Simulation summary

## ordered Ga0.5Al0.5N (R-3m, no. 166), biaxial ε∥ = -1%, (11-20) plane
PBEsol on HSE06 bands with spin–orbit coupling results
electron mobility at 300 K (mean over directions): 574.8 cm²/(V s)
electron mobility at 300 K (in the strained plane, on average): 544.5 cm²/(V s)
electron mobility at 300 K (normal to the strained plane): 635.4 cm²/(V s)
experiment: Ga0.5Al0.5N (alloy, P63mc): electron mobility 74 cm²/(V s) (film, 4.4e+18 carriers per cm³, n-type, Si-In co-doped)

## antifluorite K2Se, at p = 2 GPa
PBE0@PBE results
calculated smallest direct gap: 4.242 eV

## In2Al2PSbAs2 (C2, no. 5)
PBEsol+D3(BJ) results
hole mass (harmonic mean over directions): 0.096 m_e

## LaTh (Fd-3m, no. 227)
PBEsol, at 300 K with vibrations results
volume at 300 K with vibrations by PBEsol: 31.82 Å³ per atom

## LiYbSb (Pnma, no. 62)
r2SCAN, harmonic results
ratio of the lowest phonon gap's upper edge to its lower (1 if there is no gap) by r2SCAN: 1.99
top of the phonon spectrum by r2SCAN: 375 cm⁻¹
lowest optical phonon at Γ (negative if imaginary) by r2SCAN: 50 cm⁻¹
mean frequency of Sb's vibrations by r2SCAN: 104 cm⁻¹
root-mean-square displacement of Sb along one axis at 298 K by r2SCAN: 0.093 Å
root-mean-square displacement of Sb along one axis at 0 K by r2SCAN: 0.0387 Å

## LiCaLaN2 (P3m1)
PBEsol results
least principal strain coefficient in a field along the polar axis: -8.5 pC/N
largest coupling of a shear thickness vibration: 56.7 %
largest transverse coefficient e31,f of a clamped film: 5.17 C/m²
largest harvesting figure e31,f²/ε: 50.4 GPa

## GaScInN3 (I4mm, no. 107)
r²SCAN results
volume: 11.3 Å³ per atom

## La3NiPt4 (P-6, no. 174)
r²SCAN results
net magnetic moment: 0.00 μB per atom

## Cs2Nb3Tc3S6 (Pm, no. 6)
PBEsol, quasi-harmonic to first order results
mean linear thermal expansion at 300 K by PBEsol: 22.3 10⁻⁶/K
mean Grüneisen parameter at 300 K by PBEsol: 0.97

## hexagonal diamond Si, biaxial ε∥ = -1.5%, (10-10) plane
r²SCAN results
lattice constant c: 6.241 Å
density: 2.373 g/cm³
mean distance to the nearest neighbour: 2.331 Å
shortest distance from Si to its first shell of neighbours: 2.331 Å
longest distance from Si to its first shell of neighbours: 2.345 Å
strain normal to the (10-10) plane: 0.698 %
experiment: unstrained Si (diamond, Fd-3m): density 2.329 g/cm³ (300 K); unstrained Si (δ-Si, α-La type, P63/mmc): a = 3.8, c = 6.28 Å (decompressed from β-Si)

## HfMoB2 (Amm2, no. 38)
r²SCAN results
phonon-limited resistivity at 300 K along the best direction in r2SCAN: 12.23 μΩ cm
ratio of the highest to the lowest resistivity by direction in r2SCAN: 1.69
phonon-limited resistivity at 77 K by Ziman's formula in r2SCAN: 1.41 μΩ cm
rise of the phonon-limited resistivity with temperature at 300 K: 0.448 % per K
Drude lifetime of the electrons at 300 K in r2SCAN: 41.3 fs
plasma energy in r2SCAN: 2.70 eV

## Th2GeP (R-3m, no. 166)
PBEsol results
resistivity at 300 K: 22.8 μΩ cm

## In5Sn3 (Pmma, no. 51)
r²SCAN results
spin polarisation of the current, negative for the minority spin: 0.0 %
lowest plasma frequency of any direction: 1.65 eV
highest plasma frequency of any direction: 5.78 eV
resistivity times mean free path: 23.3 10⁻¹⁶ Ω m²
resistivity times mean free path, along the best axis: 15.2 10⁻¹⁶ Ω m²
resistivity times mean free path, along the worst axis: 109.3 10⁻¹⁶ Ω m²

## LiNbO3 (C2/m, no. 12), +1% (001) biaxial strain, out-of-plane dimension fixed
HSE06@PBE results
calculated band gap: 5.60 eV
experiment: unstrained LiNbO3 (phase not stated): band gap 4.19 eV (6 K, indirect, optical absorption)

## Al3AsSb2 (I-4m2, no. 119)
r2SCAN+D3(BJ) results
mean electron effective mass: 0.20 electron masses

## wurtzite ZnS, uniaxial [0001] strain of -3%, laterally clamped
PBEsol results
mean electron effective mass: 0.18 electron masses
experiment: unstrained ZnS (P63mc): electron mass 0.28 m_e (experimental value quoted from Madelung's 1992 compilation)

## Pa2Mo2O11 (C2/m, no. 12)
r²SCAN results
net magnetic moment: 0.00 μB per atom

## AgBiCr2O8 (I-4, no. 82), strained +5.4% in shear between [100] and [001]
SCAN results
calculated smallest direct gap: 1.403 eV

## TlNaTiF6 (F-43m, no. 216)
PBE results
lowest optical phonon at the zone centre (negative if imaginary): 58.68 cm⁻¹
mean electronic relative permittivity: 2.435

## Be2PdS3 (P-4m2, no. 115)
HSE06 results
calculated band gap: 1.43 eV

## NbWS2Se2, sheet, +1.5% biaxial strain in its plane
PBEsol results
remark: doubtful
work function: 5.81 eV

## AcC6 (P6/mmm)
PBEsol, quasi-harmonic to first order results
mean linear thermal expansion at 300 K by PBEsol: 3.7 10⁻⁶/K
mean linear thermal expansion from 300 to 1000 K by PBEsol: 4.8 10⁻⁶/K
mean Grüneisen parameter at 300 K by PBEsol: 0.93
thermal pressure coefficient at 300 K by PBEsol: 1.58 MPa/K

## ordered In0.5Al0.5P (P-4m2, no. 115), -3.6% strain applied along the [100] axis
r²SCAN results
energy relative to the unstrained cell: 11.24 meV/atom
uniaxial stress, positive in tension: -4.367 GPa

## KF (Fm-3m), +2% biaxial strain in the (001) plane, other dimensions held
GW (G₀W₀@LDA) results
calculated smallest direct gap: 9.960 eV
experiment: unstrained KF (rock salt, Fm-3m): band gap 10.8 eV (mostly low-temperature values)